With PBE+D4, we obtain for cubic BP (at 2 GPa) an electron band mass of 0.30 m_0. When BP (zincblende, F-43m) at ambient pressure is measured, the electron mass is 0.67 m_e (300 K). With r2SCAN+D3(BJ), we obtain for zincblende SZn (F4̄3m) (+2.4% biaxial strain in the (001) plane) an electron band mass of 0.19 m_0. As measured, unstrained SZn (zincblende, F-43m) has an electron mass of 0.3 m_e (298 K). With r²SCAN, we obtain for K₂PdCl₆ (potassium palladium chloride) (Fm3̄m) an electron band mass of 0.82 m_0. With PBE+D2, we obtain for c-AsB (-1.2% biaxial strain in the (111) plane) an electron band mass of 0.30 m_0. With GGA-PBEsol, we obtain for LaPS₄ (I4̄) an electron band mass of 0.45 m_0. With LDA, we obtain for ScYGaN₃ (scandium yttrium gallium nitride) (P3m1) an electron band mass of 0.35 m_0. With r2SCAN+rVV10, we obtain for zinc-blende GaAs (F-43m) (at 2 GPa) an electron band mass of 0.06 m_0. When GaAs (zinc blende, F-43m) at ambient pressure is measured, the electron mass is 0.067 m_e (0 K). With LDA, we obtain for ScAlN₂ (scandium aluminum nitride) (P4/mmm) an electron band mass of 0.18 m_0. With SCAN, we obtain for O₈SiSn₃ (Immm) an electron band mass of 0.25 m_0. With GGA-PBEsol, we obtain for Mg₂O₄Si (Fd3̄m) (+2.4% uniaxial strain along [001], other dimensions held) an electron band mass of 0.38 m_0. Calculations on AlBN₂ (R3m) with GGA-PBE yield an electron band mass of 0.43 m_0. Calculations on K3AuO (Pm-3m) (-0.5% biaxial strain in the (001) plane) with GGA-PBEsol (remark: doubtful) yield an electron band mass of 0.34 m_0. Calculations on GaITe (Pnma) with r2SCAN+D4 yield an electron band mass of 0.41 m_0. With LDA, we obtain for 2H-SnS2 (P-3m1) (-1% biaxial strain in the (0001) plane) an electron band mass of 0.36 m_0. Calculations on tetragonal rutile O₂Sn (at 3 GPa) with GGA-PBEsol yield an electron band mass of 0.19 m_0. When O2Sn (P42/mnm) at ambient pressure is measured, the electron mass is 0.3 m_e (density-of-states). With GGA-PBEsol, we obtain for Ga₂ScN₃ (gallium scandium nitride) (I4̄m2) (on the lattice of Ga2AlN3) an electron band mass of 0.29 m_0. With GGA-PBEsol, we obtain for InAl₃P₄ (indium aluminum phosphide) (P4̄m2) (on the lattice of InGa3P4) an electron band mass of 0.32 m_0. Calculations on w-AlN (+2% biaxial strain in the (0001) plane, other dimensions held) with LAK yield an electron band mass of 0.31 m_0. Calculations on CdSnO2 (P4/nmm) (at 1 GPa) with optB88-vdW yield an electron band mass of 0.60 m_0. Calculations on CuAu-type GaInP₂ with GGA-PBE yield an electron band mass of 0.09 m_0. As measured, GaInP2 (alloy, F-43m) has an electron mass of 0.092 m_e (film, optically detected cyclotron resonance). With r2SCAN+rVV10, we obtain for anti-Ruddlesden-Popper Ba₄OSb₂ (I4/mmm) an electron band mass of 0.25 m_0. Calculations on AlGaN₂ (aluminum gallium nitride) (R3̄m) with optB86b-vdW yield an electron band mass of 0.32 m_0. Calculations on MgZnSe₂ (magnesium zinc selenide) (P3m1) (+1% biaxial strain in the (0001) plane) with MS2 yield an electron band mass of 0.16 m_0. Calculations on rhombohedral S₂W (-0.75% biaxial strain in the (0001) plane) with PBE+D3(BJ) yield an electron band mass of 0.50 m_0.